{"formula": "Ba2Mg4SbAs3", "sg": "Cm", "xc": "GGA-PBEsol", "bulk modulus [GPa]": 46}
{"formula": "Li4H3Cl", "sg": "Pm-3m", "xc": "GGA-PBE", "bulk modulus [GPa]": 33}
{"formula": "ordered Si₀.₅Ge₀.₅", "sg": "Imm2, no. 44", "xc": "PET-OMAD-S (machine-learned potential)", "bulk modulus [GPa]": 71}
{"formula": "rock-salt LaS", "xc": "LDA", "bulk modulus [GPa]": 96, "experimental value": "bulk modulus = 89 GPa"}
{"formula": "K₂Ti₆O₁₂S", "sg": "C2/m, no. 12", "xc": "r²SCAN+rVV10", "bulk modulus [GPa]": 68}
{"formula": "lutetium titanium hydride Lu₃TiH₈", "sg": "Pm-3m, no. 221", "xc": "GGA-PBEsol", "bulk modulus [GPa]": 108}
{"formula": "TlGaSe2", "sg": "I4/mcm", "xc": "GGA-PBEsol", "bulk modulus [GPa]": 33}
{"formula": "titanium vanadium oxide Ti₃VO₈", "sg": "Cm, no. 8", "xc": "GGA-PBE", "bulk modulus [GPa]": 171}
{"formula": "NO₂", "sg": "P1, no. 1", "case": "no spin", "xc": "r²SCAN+rVV10", "bulk modulus [GPa]": 13, "experimental value": "NO2 (ionic nitrosonium nitrate, orthorhombic, Pna21): bulk modulus = 42.3 GPa (298 K, Vinet fit, extrapolated to zero pressure, X-ray diffraction compression)"}
{"formula": "WVSi4", "sg": "P4/mmm", "xc": "PET-OMAD-S (machine-learned potential)", "bulk modulus [GPa]": 194}
{"formula": "tin lead selenide Sn₃PbSe₄", "sg": "Pm-3m, no. 221", "xc": "PET-OMAD-S (machine-learned potential)", "bulk modulus [GPa]": 49}
{"formula": "ZrSi₂N₃", "sg": "P-3m1, no. 164", "xc": "PET-OMat-S (machine-learned potential)", "bulk modulus [GPa]": 222}
{"formula": "titanium tantalum vanadium carbide TiTa₂VC₄", "sg": "P4/mmm, no. 123", "xc": "MACE-MPA-0 (machine-learned potential)", "bulk modulus [GPa]": 330}
{"formula": "beryllium molybdenum oxide BeMoO₄", "sg": "F-43m, no. 216", "xc": "PET-OMat-S (machine-learned potential)", "bulk modulus [GPa]": 78}
{"formula": "SrNiGe", "sg": "P63/mmc", "xc": "r²SCAN", "bulk modulus [GPa]": 67}
{"formula": "ilmenite-type MgGeO3", "sg": "R-3", "xc": "PET-OMAD-S (machine-learned potential)", "bulk modulus [GPa]": 174, "experimental value": "bulk modulus = 180 GPa (single crystal, high-pressure single-crystal X-ray diffraction)"}
{"formula": "barium telluride BaTe₃", "sg": "P-42₁m, no. 113", "xc": "r²SCAN+rVV10", "bulk modulus [GPa]": 29}
{"formula": "ordered In₀.₅Al₀.₅P", "sg": "P3m1, no. 156", "case": "-1.5% biaxial strain in the (0001) plane", "xc": "GGA-PBEsol", "bulk modulus [GPa]": 83}
{"formula": "villiaumite (NaF)", "xc": "GGA-PBE", "bulk modulus [GPa]": 45, "experimental value": "bulk modulus = 48.2 GPa (298 K, adiabatic, from single-crystal elastic constants, ultrasonic)"}
{"formula": "Pb₃STe₂", "sg": "P-3m1, no. 164", "xc": "PET-OMAD-S (machine-learned potential)", "bulk modulus [GPa]": 45}
{"formula": "calcium lead sulfide CaPbS₂", "sg": "P4/mmm, no. 123", "xc": "PET-OMAD-S (machine-learned potential)", "bulk modulus [GPa]": 57}
{"formula": "rock-salt SrTe", "sg": "Fm-3m", "case": "at 1 GPa", "xc": "GGA-PBEsol", "bulk modulus [GPa]": 40, "experimental value": "SrTe (Fm-3m): bulk modulus = 40 GPa (powder, high-pressure X-ray diffraction)"}
{"formula": "ordered Ta₀.₅Nb₀.₅C", "sg": "P-3m1, no. 164", "xc": "LDA", "bulk modulus [GPa]": 316}
{"formula": "Al₃PN₂", "sg": "P3m1, no. 156", "xc": "PET-OMAD-S (machine-learned potential)", "bulk modulus [GPa]": 135}